{"compound": "Au₂GeSe₃", "space_group": "Cmc2₁, no. 36", "system": "+0.75% biaxial strain in the (100) plane", "method": "r2SCAN+D3(BJ)", "CBM effective mass [m₀]": 0.34}
{"compound": "cubic hafnium pyrophosphate", "space_group": "Pa-3, no. 205", "system": "CB electrons", "method": "r2SCAN + spin-orbit coupling", "(S²σ/τ)_max at T = 300 K [×10¹⁰ W/(m K² s)]": 11, "(S²σ/τ)_max at T = 600 K [×10¹⁰ W/(m K² s)]": 21, "(S²σ/τ)_max at T = 900 K [×10¹⁰ W/(m K² s)]": 22}
{"compound": "AuAgSe₂", "space_group": "P2₁/c, no. 14", "method": "r2SCAN meta-GGA", "reflectivity at 450 nm [%]": 37, "reflectivity at 550 nm [%]": 45, "reflectivity at 633 nm [%]": 48, "reflectivity at 650 nm [%]": 49}
{"compound": "In₂P₃N₇", "space_group": "P-42₁m, no. 113", "method": "r2SCAN meta-GGA", "shear modulus G [GPa]": 86, "Young's modulus (Y) [GPa]": 226}
{"compound": "ScAgSe₂", "space_group": "P-3m1, no. 164", "system": "substitutional As impurity at the Se site, in the growth that favours it most", "method": "r2SCAN with HSE06 band edges", "ΔEf(q = +2) with the Fermi energy at the VBM [eV]": 2.43, "ΔEf(q = +1) with the Fermi energy at the VBM [eV]": 1.90, "ΔEf(q = 0) with the Fermi energy at the VBM [eV]": 1.61, "ΔEf(q = -1) with the Fermi energy at the VBM [eV]": 1.82}
{"compound": "Pt₄Sc", "space_group": "Imma, no. 74", "method": "r2SCAN meta-GGA", "unscreened Drude plasma energy [eV]": 4.30, "unscreened plasma energy (minimum over polarisation directions) [eV]": 3.01, "energy of the lowest plasmon mode [eV]": 11.29, "localised surface plasmon Q factor (−ε1/ε2) for 633 nm light": 0.22, "solar absorptance of an opaque sample [%]": 36, "light transmittance τv of a 10 nm layer [%]": 18}
{"compound": "Sc₂N₄Te", "space_group": "Fd-3m, no. 227", "method": "r2SCAN meta-GGA", "density [g cm⁻³]": 5.17, "energy above the lowest-energy combination of other phases [meV atom⁻¹]": 516, "E_coh [eV atom⁻¹]": 4.95, "N(EF) [per eV per atom]": 0.03}
{"compound": "Mg4VO5", "space_group": "R-3m", "system": "bands: r2scan, kelvin: 600", "method": "r2SCAN+DMFT on the frontier bands at 600 K", "single-axis instantaneous local moment (frontier-band DMFT) [μ_B]": 2.97}
{"compound": "CrPSe₄", "space_group": "P-1, no. 2", "method": "HSE06 hybrid DFT", "theoretical lowest direct bandgap [eV]": 1.69}
{"compound": "V₂MnS₄", "space_group": "C2/m, no. 12", "method": "r2SCAN meta-GGA", "Pugh's ductility index (B/G)": 1.55, "longitudinal acoustic velocity [km s⁻¹]": 5.97, "transverse acoustic velocity [km s⁻¹]": 3.51, "average acoustic velocity [km s⁻¹]": 3.89, "characteristic Debye temperature Θ [K]": 448, "minimum lattice thermal conductivity κ_min [W m⁻¹ K⁻¹]": 1.1}
{"compound": "InGa3N4", "space_group": "P3m1", "system": "N vacancy, site 1b at 1/3 2/3 0.92", "method": "DD-RSH-CAM", "remark": "further charges may be stable", "trap level Et − Ev (+/0) [eV]": 2.07, "trap depth Ec − Et (+/0) [eV]": 0.02}
{"compound": "MoTiSi₂C₄", "space_group": "P3m1, no. 156", "system": "at 8 GPa", "method": "r2SCAN+SOC", "volume [Å³ per atom]": 11.3}
{"compound": "BiTl₂SbS₄", "space_group": "Imma, no. 74", "method": "r2SCAN+rVV10", "Tl 6s partial density of states at the Fermi level per eV per Tl atom": 0.003, "Tl 6p partial density of states at the Fermi level per eV per Tl atom": 0.004, "Bi 6s partial density of states at the Fermi level per eV per Bi atom": 0.00, "Bi 6p partial density of states at the Fermi level per eV per Bi atom": 0.007, "Sb 5s partial density of states at the Fermi level per eV per Sb atom": 0.004, "Sb 5p partial density of states at the Fermi level per eV per Sb atom": 0.009}
{"compound": "tetragonal copper cadmium germanium selenide", "system": "CB electrons", "method": "HSE06 + spin-orbit coupling", "Seebeck coefficient at 600 K and a carrier concentration of 1e+18 cm⁻³ [uV/K]": -296, "Seebeck coefficient at 600 K and a carrier concentration of 1e+19 cm⁻³ [uV/K]": -129, "Seebeck coefficient at 600 K and a carrier concentration of 1e+20 cm⁻³ [uV/K]": -67}
{"compound": "AlPt₆V", "space_group": "P4/mmm, no. 123", "method": "r2SCAN meta-GGA", "Fermi-level DOS including spin-orbit effects [per eV per atom]": 0.56, "cohesive energy with SOC [eV atom⁻¹]": 5.51}
{"compound": "MoNb₂Ba₃O₉", "space_group": "P-3m1, no. 164", "system": "at 600 K", "method": "r2SCAN+U", "median phonon mean free path for heat conduction [nm]": 13, "median phonon group velocity (heat-carrying modes) [km s⁻¹]": 3.1, "median relaxation time of heat-carrying phonons [ps]": 4.4}
{"compound": "PbZnBa", "space_group": "P6₃/mmc, no. 194", "system": "CB electrons", "method": "r2SCAN + spin-orbit coupling", "remark": "The undoped crystal's own electrons and holes change the coefficient by 10 μV/K or more up to 10²¹ per cm³ at 300 K, up to 10²¹ at 600 K and up to 10²¹ at 900 K, and the second set's often at heavier doping and lower temperature too. Those values hang on the overlap, and on giving electrons and holes the same relaxation time. r2SCAN can close a real gap", "Seebeck coefficient at 900 K and a carrier concentration of 1e+18 cm⁻³ [uV/K]": -53, "Seebeck coefficient at 900 K and a carrier concentration of 1e+19 cm⁻³ [uV/K]": -54, "Seebeck coefficient at 900 K and a carrier concentration of 1e+20 cm⁻³ [uV/K]": -61, "Seebeck coefficient at 900 K and a carrier concentration of 1e+21 cm⁻³ [uV/K]": -87}
{"compound": "manganese(II) chloride", "space_group": "P-3m1, no. 164", "method": "r2SCAN+U+rVV10", "EFG Vzz (Mn) [×10²¹ V/m²]": 0.81, "(Vxx − Vyy)/Vzz at the Mn site": 0.00, "modulus of the manganese nuclear quadrupole coupling e²Qq/h [MHz]": 6.45, "highest pure quadrupole resonance frequency of manganese [MHz]": 1.94, "EFG Vzz (Cl) [×10²¹ V/m²]": -2.32, "(Vxx − Vyy)/Vzz at the Cl site": 0.00}
{"compound": "Rb3AuH4", "space_group": "Pmmn", "method": "r2SCAN meta-GGA", "ΔHf [eV atom⁻¹]": -0.25}
{"compound": "KSbTe2S6", "space_group": "R3", "method": "r2SCAN+rVV10", "DOS-weighted average of E − E_VBM over occupied Te 5s states [eV]": -11.91, "Te 5p orbital occupancy per atom": 3.1, "S 3p orbital occupancy per atom": 4.7, "DOS-weighted average of E − E_VBM over occupied S 3p states [eV]": -2.42}
{"compound": "Mg₃HgTe₄", "space_group": "Amm2, no. 38", "method": "LDA+SOC", "lowest ω_opt(Γ) (< 0 if imaginary) [1/cm]": 24.48}
{"compound": "AuKAsS₃", "space_group": "C2/m, no. 12", "method": "r2SCAN+rVV10", "distance between the nearest arsenic and sulfur atoms [Å]": 2.10, "distance between the nearest gold and sulfur atoms [Å]": 2.30, "distance between the nearest potassium and sulfur atoms [Å]": 3.27}
{"compound": "C₆H₅NO₃", "space_group": "P2₁/m, no. 11", "system": "at 2 GPa", "method": "r2SCAN+D3(BJ)", "hole eff. mass (directional harmonic avg.) [m₀]": 1.919}
{"compound": "Cu₂Nd₂O₂SeS", "space_group": "P4mm, no. 99", "method": "r2SCAN meta-GGA", "remark": "4f levels left out", "theoretical electronic band gap [eV]": 1.97}
{"compound": "amorphous Si₂₆Al₁₆O₂₂N₃₆", "method": "r2SCAN+rVV10", "remark": "a learned potential made the glass", "density [g cm⁻³]": 2.97}
{"compound": "Ru4Rh2Pt3", "space_group": "C2/m", "method": "r2SCAN meta-GGA", "N(EF) [per eV per atom]": 0.97}
{"compound": "NiFeTi₂", "space_group": "Fm-3m, no. 225", "method": "r2SCAN meta-GGA", "magnetization [T]": 0.23, "DOS spin polarization at EF [%]": -22}
{"compound": "Al₃GaZn₂", "space_group": "P6₃/mmc, no. 194", "method": "r2SCAN meta-GGA", "bulk modulus B0 [GPa]": 85}
{"compound": "BiAlMg₂O₆", "space_group": "R3, no. 146", "method": "r2SCAN0", "theoretical lowest direct band-gap energy E_dir [eV]": 4.157}
{"compound": "alpha-N", "space_group": "Pa-3", "method": "rev-vdW-DF2", "theoretical lowest direct band-gap energy E_dir [eV]": 7.225, "experimental value": "N2 (Pa-3): optical gap 8.5 eV (film, 6 K, VUV absorption)"}
{"compound": "AlFe₄V₃", "space_group": "Pmmm, no. 47", "method": "r2SCAN + spin-orbit coupling", "net spin magnetization [T]": 0.43}
{"compound": "CdI2-type hafnium diselenide", "system": "+4.5% uniaxial strain along [1-100]", "method": "rev-vdW-DF2", "hole eff. mass (directional harmonic avg.) [m₀]": 0.310, "σ (uniaxial, tension positive) [GPa]": 4.652}